r2SCAN+rVV10 predicts that C13H17BrClNO2 (P2_1) has a field gradient Vzz (N) of -8.11 ×10²¹ V/m², a field gradient's asymmetry (N) of 0.07, a quadrupole coupling size (N) of 4.01 MHz, a highest NQR line (N) of 3.08 MHz, a field gradient Vzz (Br) of 69.5 ×10²¹ V/m² and a field gradient's asymmetry (Br) of 0.02.

r²SCAN gives SrZrPd6 (P4/mmm) a mean Bader charge (Sr) of 1.27 e, a mean Bader charge (Zr) of 1.83 e and a mean Bader charge (Pd) of -0.52 e.

HSE06 gives Ge2ZrTiO6 (Pm) a mean distance from the Ti site to its 6 nearest neighbours of 2.021 Å.

r2SCAN + SOC predicts that n-type carriers in Sn3GeO5 (P2_1) has a highest power factor over relaxation time (300 K) of 8.6 ×10¹⁰ W/(m K² s), a highest power factor over relaxation time (600 K) of 25 ×10¹⁰ W/(m K² s) and a highest power factor over relaxation time (900 K) of 41 ×10¹⁰ W/(m K² s).

r²SCAN predicts that PuTc2Ge2C (P4/mmm) has a mean Bader charge (Pu) of 1.44 e, a mean Bader charge (Tc) of 0.28 e, a mean Bader charge (Ge) of -0.40 e and a mean Bader charge (C) of -1.21 e.

EV93 gives Ba6RuOsN6O (R3) (remark: doubtful: the run may have ended in a false, metastable or unconverged electronic or spin state) a density of states within about 0.4 eV of the Fermi level of 0.603 states/eV per atom, a spin polarisation near the Fermi level of 0.10 % and a largest spin moment on one atom of 0.025 μB.

r2SCAN+rVV10 with HSE06 band edges gives the cubic AlP (100)/orthorhombic Sr3As4 (010) interface a valence offset (film less substrate) of -0.36 eV and a conduction offset (film less substrate) of 0.77 eV.

r2SCAN + SOC gives n-type carriers in kesterite-type copper zinc tin sulfide (remark: The undoped crystal's own electrons and holes change the coefficient by 10 μV/K or more up to 10¹⁸ per cm³ at 600 K and up to 10¹⁹ at 900 K, and the second set's often at heavier doping and lower temperature too. Those values hang on the gap, and on giving electrons and holes the same relaxation time. r2SCAN usually makes a gap too narrow. HSE06 gives these bands a gap of 1.32 eV) a Seebeck coefficient at 600 K (doping 1e+18 per cm³) of -319 μV/K, a Seebeck coefficient at 600 K (doping 1e+19 per cm³) of -162 μV/K and a Seebeck coefficient at 600 K (doping 1e+20 per cm³) of -88 μV/K.

HSE06 gives WCu7 (Fm-3m) a theoretical band gap of 0.00 eV.

r²SCAN gives NiAs-type manganese antimonide (P6_3/mmc) a volume of 21.6 Å³ per atom. Experimentally, it has a volume of 21.57 Å³/atom (diffraction).

r2SCAN+rVV10 shifted to the HSE06 gap predicts that C18H10F4 (P-1) has an onset of direct absorption at 1 per μm of 3.94 eV, a theoretical onset above band gap of 0.59 eV, an onset of direct absorption at 10 per μm of 3.94 eV, a direct absorption at 589 nm of 0.00 per μm and an efficiency of an ideal solar cell 0.5 μm thick by direct absorption of 0.0 %.

r2SCAN+rVV10 gives the (001) face of Ba2Bi (I4/mmm) (outermost layer Ba, subsurface Bi) an outer atoms move out from slab middle (Ba) of -0.06 Å.

HSEsol gives a free-standing 2D crystal of MoReS4 (Pm) (2-layer) a theoretical smallest direct gap of 1.171 eV and a hole mass (harmonic mean over directions) of 0.835 m_e.

r²SCAN gives La2Hf2O5Se2 (I4/mmm) ((001) biaxial strain, ε = -1.5%) a strain normal to the (001) plane of 1.869 %.

r2SCAN+rVV10 gives SrIn2Se4 (Cccm) an energy above hull of 9 meV/atom, a cohesive energy of 3.78 eV/atom and a density of 5.17 g/cm³.

r2SCAN + SOC predicts that holes in cesium hexaiodotellurate (Fm-3m) (remark: The undoped crystal's own electrons and holes change the coefficient by 10 μV/K or more up to 10¹⁸ per cm³ at 900 K, and the second set's often at heavier doping and lower temperature too. Those values hang on the gap, and on giving electrons and holes the same relaxation time. r2SCAN usually makes a gap too narrow. HSE06 gives these bands a gap of 1.58 eV) has a Seebeck coefficient at 900 K (doping 1e+18 per cm³) of 650 μV/K, a Seebeck coefficient at 900 K (doping 1e+19 per cm³) of 560 μV/K, a Seebeck coefficient at 900 K (doping 1e+20 per cm³) of 363 μV/K and a Seebeck coefficient at 900 K (doping 1e+21 per cm³) of 164 μV/K.